Calculated properties

- TlTe2O6 (Fd-3m): r2SCAN theoretical VBM–CBM gap 0.00 eV
- BaGa(BO3)F2 (P63/m): HSE06 theoretical VBM–CBM gap 7.21 eV
- CaCe2PN5 (I4/mcm): HSE06 theoretical VBM–CBM gap 1.49 eV
- TiNi2 (Fd-3m), ε = +1.6% along [001], all other strain components zero: PBEsol theoretical VBM–CBM gap 0.00 eV
- ordered Sn0.25Ge0.75Se0.5Te0.5 (Pm): rSCAN theoretical VBM–CBM gap 0.00 eV
- CaRuCl6 (C2/m): HSE06 theoretical VBM–CBM gap 1.90 eV
- litharge (PbO), ε = +3% along [001], all other strain components zero: HSE06 theoretical VBM–CBM gap 2.04 eV; vs experiment: unstrained PbO (tetragonal, P4/nmm): band gap = 1.9 eV (indirect)
- LuGeNO2 (Imma): HSE06 theoretical VBM–CBM gap 2.95 eV
- Ag2LiPO4 (I-4): vdW-DF3-opt1 theoretical VBM–CBM gap 1.02 eV
- ReRh2 (Cmcm): mBEEF theoretical VBM–CBM gap 0.00 eV
- SiSe2 (I-42d): MGGAC theoretical VBM–CBM gap 3.15 eV; vs experiment: SiSe2 (phase not stated): band gap = 2.4 eV
- Heusler VCo2Sn: HSE06 theoretical VBM–CBM gap 0.00 eV
- C16H11NO2 (P-1): HSE06 theoretical VBM–CBM gap 3.11 eV
- SiCN2 (Pmn21), +2% biaxial strain parallel to (001): HSE06 theoretical VBM–CBM gap 2.84 eV
- CoNi3Cu2 (P2/m): AM05 theoretical VBM–CBM gap 0.00 eV
- Ta2WSnS8 (Cm), at 1 GPa: rev-vdW-DF2 theoretical VBM–CBM gap 0.00 eV
- Mg3Hg2ZnS6 (P3m1): TPSS theoretical VBM–CBM gap 0.78 eV
- Pt2Ti3Si4 (P3m1): HISS theoretical VBM–CBM gap 0.00 eV
- YAgSe2 (Cm): HSE06 theoretical VBM–CBM gap 1.50 eV
- MnSeTe, sheet, two layers, parallel, Se over Te: HSE03 theoretical VBM–CBM gap 0.00 eV
- RbPbI3 (I4/mcm), in the unit cell of CsPbI3: HSE06 theoretical VBM–CBM gap 2.17 eV
- Zr2FeCo (Fm-3m): r2SCAN theoretical VBM–CBM gap 0.00 eV
- PtTe (R-3m), -1.2% uniaxial strain along [1-100]: N12-SX theoretical VBM–CBM gap 0.00 eV; vs experiment: unstrained PtTe (R-3m): band gap = 0 eV (a metal, no gap)
- ordered Cd0.25Hg0.25Zn0.5Te (R3m): HSE06 theoretical VBM–CBM gap 1.06 eV
- La2FeAlS6 (Fm-3m): r2SCAN+rVV10 theoretical VBM–CBM gap 0.00 eV
- Au5Bi (Cmmm): HSE06 theoretical VBM–CBM gap 0.00 eV
- Hf2Pt9Zn (P4/mmm): r2SCAN theoretical VBM–CBM gap 0.00 eV
- SnMoS2Se2 (P-6m2), in the unit cell of TiMoS2Se2: rVV10 (remark: doubtful: the gap is so narrow that the bands may be crossed or inverted) theoretical VBM–CBM gap 0.08 eV
- orthorhombic PdSe2 (Pbca), on the r2SCAN structure: an optimally tuned hybrid with spin-orbit coupling theoretical VBM–CBM gap 0.92 eV; vs experiment: band gap = 0.5 eV (layered pentagonal, optical transmission and reflection)
- CaTlSbCl6 (P312): r2SCAN+SOC theoretical VBM–CBM gap 3.09 eV
- Ti2Fe3Al (P4/mmm): r2SCAN theoretical VBM–CBM gap 0.00 eV
- Tl2Ni3Se4 (Fmmm): LDA theoretical VBM–CBM gap 0.00 eV